Simulation summary

C15 Cr2Zr [Fd-3m, no. 227] was studied in PBE+D3, where its lattice constant a equals 7.062 Å. In the lab, Cr2Zr (Fd-3m) shows a = 7.198 Å (C15, baked, X-ray diffraction).
Within r2SCAN+D3(BJ), InSe [Cm, no. 8] is found to have a lattice constant a of 6.968 Å, a lattice constant b of 4.024 Å, a lattice constant c of 8.749 Å, a density of 5.443 g/cm³, a mean distance to the nearest neighbour of 2.644 Å and a mean distance from In to its 4 nearest neighbours of 2.680 Å. When InSe (phase not stated) is measured, the density is 5.55 g/cm³.
Se substituting for Cl in SrH4O2Cl2 [C2/c] (1 in 8) was studied in r2SCAN+D3(BJ), where its lattice constant a equals 11.95 Å, its lattice constant b equals 6.460 Å, its lattice constant c equals 6.555 Å, its mean distance from the doped site to its 2 nearest neighbours equals 2.241 Å and its change in volume per atom equals 2.358 %.
CuMnSnSe4 [Imma] was studied in GGA-PBEsol, where its lattice constant a equals 7.447 Å, its lattice constant b equals 7.562 Å and its lattice constant c equals 10.62 Å.
Within r²SCAN, In10Sn4Bi [I4/m] is found to have a lattice constant a of 10.80 Å and a lattice constant c of 7.947 Å.
Within r²SCAN, Rb2MnI5Br [I4mm] is found to have a lattice constant a of 7.913 Å, a lattice constant c of 11.25 Å, a density of 4.433 g/cm³ and a mean distance to the nearest neighbour of 2.943 Å.
Pb7O7BBr3 [C2/c, no. 15] was studied in r2SCANh, where its lattice constant a equals 16.474 Å, its lattice constant b equals 8.917 Å, its lattice constant c equals 21.525 Å and its cell angle β equals 98.50 degrees.
A P-for-Se substitution (PSe) (next to 3 Cu and 1 Ge) in orthorhombic Cu2GeSe3 (on 1 of 15 sublattice sites) was studied in r²SCAN, where its lattice constant a equals 3.931 Å, its lattice constant b equals 11.71 Å, its lattice constant c equals 5.559 Å, its mean distance from the doped site to its 4 nearest neighbours equals 2.228 Å and its change in volume per atom equals -1.135 %.
AgSb3O6 [P2/m] was studied in GGA-PBEsol (remark: doubtful), where its lattice constant a equals 4.117 Å.
Within r²SCAN, Ta3ZrC4 [R-3m, no. 166] is found to have a lattice constant a of 3.196 Å and a lattice constant c of 31.39 Å.
Within GGA-PBEsol, PtTiO4 [P2/m, no. 10] is found to have a lattice constant a of 4.550 Å, a lattice constant b of 3.061 Å, a lattice constant c of 4.567 Å, a density of 8.014 g/cm³ and a mean distance to the nearest neighbour of 1.966 Å.
BiSc2SbO6 [R3, no. 146] was studied in r²SCAN, where its lattice constant a equals 5.835 Å, its lattice constant c equals 14.77 Å, its density equals 5.910 g/cm³ and its mean distance to the nearest neighbour equals 2.043 Å.
Pd2LaAs2 [I4/mmm, no. 139] was studied in MS2, where its lattice constant a equals 4.289 Å and its lattice constant c equals 10.343 Å.
Within r2SCAN+D3(BJ), Pt3NbS3Se5 [P3m1, no. 156] (uniaxial [0001] strain of +2.25%) is found to have a lattice constant a of 3.590 Å, a lattice constant c of 22.68 Å, a density of 7.670 g/cm³, a mean distance to the nearest neighbour of 2.479 Å, a shortest distance from S to its first shell of neighbours of 2.409 Å and a longest distance from S to its first shell of neighbours of 2.410 Å.
CaO (P = 8 GPa) was studied in r²SCAN, where its lattice constant a equals 4.700 Å, its density equals 3.588 g/cm³, its mean distance to the nearest neighbour equals 2.350 Å, its shortest distance from Ca to its first shell of neighbours equals 2.350 Å, its longest distance from Ca to its first shell of neighbours equals 2.350 Å and its change in volume equals -5.828 %. In experiments on CaO (Fm-3m) at ambient pressure, a = 4.811 Å. In experiments on CaO (cubic, Fm-3m) at ambient pressure, the density is 3.34 g/cm³ (298 K).
A Ga-for-Si substitution (GaSi) (site 3 of 3) in Pt3MnSr2Si4 [P-4m2, no. 115] (25% Ga doping) was studied in GGA-PBEsol, where its lattice constant a equals 4.217 Å, its lattice constant c equals 10.25 Å, its mean distance from the doped site to its 5 nearest neighbours equals 2.562 Å and its change in volume per atom equals 2.349 %.
C5H3ClN2O2 [P1] (at 2 GPa) was studied in r2SCAN+D3(BJ), where its lattice constant a equals 3.513 Å, its lattice constant b equals 5.651 Å, its lattice constant c equals 6.833 Å, its density equals 1.998 g/cm³, its mean distance to the nearest neighbour equals 1.224 Å and its shortest distance from H to its first shell of neighbours equals 1.079 Å. Experiment gives C5H3ClN2O2 (P1) a = 3.76, b = 5.864, c = 7.019 Å (single crystal, 100 K, single-crystal X-ray diffraction, on the paper's own axes).
Within r²SCAN, SrIr2In9 [P6/mmm] is found to have a lattice constant a of 8.926 Å and a lattice constant c of 4.251 Å.
Within r²SCAN, SrGa2Te4 [Cccm] is found to have a lattice constant a of 6.772 Å, a lattice constant b of 11.79 Å and a lattice constant c of 11.85 Å. As measured, it has a = 6.74, b = 11.621, c = 11.634 Å (diffraction, on the paper's own axes).
Within r²SCAN, Al4CO4 [Cmc2_1, no. 36] (+0.5% isotropic strain within the (001) plane) is found to have a lattice constant a of 5.767 Å, a lattice constant b of 8.581 Å, a lattice constant c of 9.056 Å, a density of 2.726 g/cm³, a mean distance to the nearest neighbour of 1.803 Å and a shortest distance from C to its first shell of neighbours of 1.901 Å. As measured, Al4CO4 (Cmc21) has a = 5.76, b = 8.537, c = 9.121 Å (diffraction, on the paper's own axes).
F [R-3m, no. 166] (P = 4.5 GPa) was studied in r2SCAN+D3(BJ) (remark: doubtful), where its lattice constant a equals 2.781 Å, its lattice constant c equals 10.00 Å, its density equals 2.824 g/cm³, its mean distance to the nearest neighbour equals 1.398 Å, its shortest distance from F to its first shell of neighbours equals 1.398 Å and its longest distance from F to its first shell of neighbours equals 1.398 Å. In experiments on F2 (solid) at ambient pressure, the density is 1.9 g/cm³.
Within r²SCAN, CuSc3Mg3Ge2 [P31m, no. 157] is found to have a lattice constant a of 6.980 Å and a lattice constant c of 4.039 Å.
CrRu2Rh6 [C2/m] (+2.4% biaxial strain in the (001) plane) was studied in r²SCAN, where its lattice constant a equals 14.26 Å, its lattice constant b equals 2.747 Å, its lattice constant c equals 6.580 Å, its density equals 11.58 g/cm³, its mean distance to the nearest neighbour equals 2.602 Å and its shortest distance from Rh to its first shell of neighbours equals 2.578 Å.
Ga4Se3S5 [P1, no. 1] (+2.4% isotropic strain within the (001) plane) was studied in r²SCAN, where its lattice constant a equals 6.644 Å, its lattice constant b equals 7.503 Å, its lattice constant c equals 7.472 Å, its density equals 3.805 g/cm³, its mean distance to the nearest neighbour equals 2.275 Å and its shortest distance from Ga to its first shell of neighbours equals 2.198 Å.
A Mg-for-Ti substitution (MgTi) in TiHf3C4 [C2/m, no. 12] (on 1 of 6 sublattice sites) was studied in r²SCAN, where its lattice constant a equals 5.622 Å, its lattice constant b equals 3.245 Å, its lattice constant c equals 21.14 Å, its mean distance from the doped site to its 6 nearest neighbours equals 2.328 Å and its change in volume per atom equals 0.691 %.
Ni2PtRu6 [P-3m1, no. 164] (P = 1.5 GPa) was studied in r²SCAN, where its lattice constant a equals 2.662 Å, its lattice constant c equals 19.29 Å, its density equals 12.89 g/cm³, its mean distance to the nearest neighbour equals 2.594 Å, its shortest distance from Ru to its first shell of neighbours equals 2.579 Å and its longest distance from Ru to its first shell of neighbours equals 2.795 Å.
A (001)-cut slab of In2Hf (approximately 13 Å thick) was studied in GGA-PBEsol, where its lattice constant a equals 4.356 Å, its lattice constant b equals 4.356 Å, its mean distance to the nearest neighbour equals 3.009 Å and its height between the outermost atoms equals 11.80 Å.
Y3La3PSb5 [P1, no. 1] was studied in r²SCAN, where its lattice constant a equals 7.717 Å, its density equals 5.851 g/cm³, its mean distance to the nearest neighbour equals 3.055 Å, its shortest distance from P to its first shell of neighbours equals 2.948 Å and its longest distance from P to its first shell of neighbours equals 3.089 Å.
WNb2Si3C6 [P3m1, no. 156] was studied in r²SCAN, where its lattice constant a equals 3.185 Å, its lattice constant c equals 16.39 Å, its density equals 6.064 g/cm³, its mean distance to the nearest neighbour equals 1.953 Å, its shortest distance from Si to its first shell of neighbours equals 1.904 Å and its longest distance from Si to its first shell of neighbours equals 1.931 Å.
A Sr-for-Cs substitution (SrCs) (5-fold site) in MnCs3O3 [P1, no. 1] (on 1 of 12 sublattice sites) was studied in r²SCAN, where its lattice constant a equals 7.127 Å, its lattice constant b equals 7.216 Å, its lattice constant c equals 7.237 Å, its mean distance from the doped site to its 5 nearest neighbours equals 2.547 Å and its change in volume per atom equals -1.703 %.
Within r2SCAN-L, Cu3PS4 [Pmn2_1, no. 31] is found to have a lattice constant a of 7.248 Å, a lattice constant b of 6.315 Å and a lattice constant c of 6.063 Å. In the lab, it shows a = 7.282, b = 6.339, c = 6.075 Å (diffraction, on the paper's own axes).
Within r²SCAN, V2ZrSe4 [Cm, no. 8] is found to have a lattice constant a of 13.64 Å, a lattice constant b of 3.772 Å, a lattice constant c of 6.488 Å, a density of 5.684 g/cm³, a mean distance to the nearest neighbour of 2.612 Å and a β of the conventional cell of 117.0 °.